Simulation summary

Formula & Space group & Case & Theory & Remark & Result & lab value \\
\hline
rhombohedral InGa$_2$AlO$_6$ & R3, No. 146 & neutral Ga-site vacancy (site 2 of 2), 40-site supercell & PBEsol & - & calculated largest energy gap near the Fermi level 2.562 eV; calculated energy separation between the highest filled and lowest empty states 0.000 eV & - \\
hexagonal SrCa$_2$(O$_2$)$_3$ & P6$_3$/mmc, No. 194 & - & r²SCAN & - & r2SCAN high-frequency relative permittivity 2.82 & - \\
AuCu3-type YIn$_3$ & - & - & PBEsol & - & ΔH$_f$ -0.49 eV/atom & - \\
monoclinic CaLu$_2$Te$_4$ & P2/m, No. 10 & - & r2SCAN+rVV10 & - & cell volume per atom 32.9 A^3/atom & - \\
trigonal Al$_2$GaP$_2$As(11$\bar{2}$0) surface & P3m1, No. 156 & 5.9 Å slab & PBEsol & - & surface ionization energy 5.50 eV & - \\
orthorhombic calcium magnesium silicide (CaMgSi) & Pnma, No. 62 & - & r²SCAN & - & cell volume per atom 22.7 A^3/atom & volume 22.93 Å³/atom (296 K, diffraction) \\
orthorhombic TiMo$_3$ & Cmmm, No. 65 & - & PBEsol & - & cell volume per atom 15.4 A^3/atom & - \\
TaVMoP3 & P3m1 & - & PET-OMat-S (machine-learned potential) & - & G$_H$ 122.4 GPa; aggregate Young's modulus Y (VRH) 301.4 GPa; elastic constant C$_{11}$ 281.5 GPa; elastic constant C$_{12}$ 99.15 GPa; elastic constant C$_{13}$ 139.3 GPa; elastic constant C$_{33}$ 406.8 GPa & - \\
211 MAX phase vanadium aluminium carbide & - & - & PBEsol & - & ρ(300 K) 16.7 μΩ·cm & resistivity 25 μΩ cm (211 MAX phase, 300 K) \\
triclinic BrF$_2$ & P1, No. 1 & - & HSE06 & - & calculated min. direct gap 4.15 eV & - \\
Sb2O3 & Fd-3m & - & r2SCAN+rVV10 & - & static dielectric constant ε$_0$ 10.0 & static permittivity 12.8 (senarmontite, at about 2 MHz) \\
Co2O3 & R-3c & - & r2SCAN+U+rVV10 & - & ΔH$_f$ -1.18 eV/atom & - \\
trigonal Ba$_9$V$_2$O$_8$(PO$_4$)$_4$ & P$\bar{3}$m1, No. 164 & - & r²SCAN & - & volumetric mass density 5.20 g/cm³; E$_{hull}$ (compound itself excluded from the hull) 4 meV/atom; E$_{coh}$ 5.95 eV/atom & - \\
cubic yttrium mononitride (YN) & Fm$\bar{3}$m, No. 225 & constrained to the ScN lattice & PBE & doubtful & average DOS within approximately ±0.2 eV of the Fermi level 0.041 states/eV per atom & - \\
cubic Ni$_2$GaO$_4$ & Fd$\bar{3}$m, No. 227 & - & r²SCAN & - & volumetric mass density 6.07 g/cm³; E$_{hull}$ (compound itself excluded from the hull) 15 meV/atom; E$_{coh}$ 4.84 eV/atom; density of states at the Fermi level 0.45 per eV per atom & - \\
orthorhombic YPt$_4$Al & Pmma, No. 51 & - & the RPA on formation and cohesion (on PBEsol's orbitals) & - & E$_f$ (RPA) -1.04 eV/atom & - \\